Computed values

DFT-r2SCAN gives CrMnCoSi in #216 a lightness (L*) of 75, a CIE a* of -2, a b* value of -5 and a CIE 1976 a,b chroma of 5.
DFT-r2SCAN predicts that BaPdO3 in #185 has an electron effective mass for density of states calculations of 6.4 m0, a NC (300 K) of 4.1e+20 cm^-3, a spacing of the two lowest CBs of 0.00 eV, a hole effective mass mp* of 4.0 m0, an effective hole mass for density of states calculations of 8.6 m0 and a Nv at 300 K of 6.3e+20 cm^-3.
HSE06 + SOC predicts that hexagonal GeSb2Te4 in R-3m has an electron band mass of 0.10 m0.
DFT-HSE06 predicts that Al on Hf's site next to interstitial Li in monoclinic HfO2 in P21/c (remark: shallow levels aren't counted) has a highest stable charge state of 1 e.
DFT (LDA) predicts that a (101) slab of Y5Sn3 in #140 (8.1 Å film) (remark: doubtful: it includes the strain energy of another functional's geometry) has an E_surf of 1.1 J m⁻².
DFT-r2SCAN gives Ca2PtGa6 in #164 (remark: metallic, and in good metals electrons carry most of the heat) a bulk modulus divided by modulus of rigidity of 2.59, a P-wave velocity VP of 4.10 km s⁻¹, a transverse elastic wave velocity vt of 2.07 km s⁻¹, an average speed of sound of 2.32 km s⁻¹, a Debye temperature (ΘD) of 260 K and a κL,min of 0.65 W/(m·K).
DFT-r2SCAN predicts that δ-Tm2S3 in P21/m has a volume per atom of 23 Å³/atom. In experiments on Tm2S3 (R-3c), the volume is 24.11 Å³/atom (diffraction).
r2SCAN + SOC predicts that ordered W0.25Mo0.75TeSe in #156 has a VB spin splitting of 5 meV and a CB spin splitting of 18 meV.
r2SCAN+D3(BJ) gives Ca2LaO2 in R-3m a near-Fermi-level density of states (DOS, window half-width ≈ 0.2 eV) of 0.394 states/eV per atom.
Eliashberg theory (on r2SCAN's linear response, with PBEsol's spin-orbit correction) gives Ca5Al5Sn in #187 a Sommerfeld constant from r2SCAN with any spin-orbit coupling correction included of 14.16 mJ/(mol K²), a r2SCAN superconducting critical temperature from the anisotropic Eliashberg equations with any spin–orbit coupling (SOC) correction applied of 0.0 K, a λep of 0.33, a superconducting transition temperature from isotropic Eliashberg theory of 0.0 K, an electron–phonon coupling constant times mean square phonon energy (r2SCAN, including any spin–orbit correction) of 170 meV² and a logarithmic moment ω_log of the Eliashberg spectral function at the r2SCAN level, after any spin-orbit correction of 17.6 meV.
DFT-r2SCAN gives IrCuIn2 in #38 a hyperbolic bandwidth of 0.00 eV and an average imaginary part of the interband relative permittivity (800–2500 nm) of 29.
r2SCAN+rVV10 gives Sn6SiO8 in #216 a theoretical band-gap energy of 1.7 eV.
r2SCAN+rVV10 gives a neutral indium monovacancy (VIn) in ordered InSe0.75S0.25 in #186 (site 2b at 1/3 2/3 0.33, In-rich) a formation energy before relaxation of 4.27 eV.
r2SCAN+D4 gives a (0001) slab of Tb2NCl2 in #164 a workfunction of 4.4 eV.
DFT-HSE06 predicts that Sr2ZrPdO6 in #225 (remark: doubtful) has an electron band mass of 0.39 m0.
DFT-r2SCAN gives BaCu3Si in #129 a Ba 5p orbital occupancy per atom of 6.0, a band center ε_5p − EF of occupied Ba states of -13.60 eV, a Cu 3d orbital occupancy per atom of 9.8, a band center ε_3d − EF of occupied Cu states of -3.28 eV, a Si 3p orbital occupancy per atom of 3.7 and a band center ε_3p − EF of occupied Si states of -3.27 eV.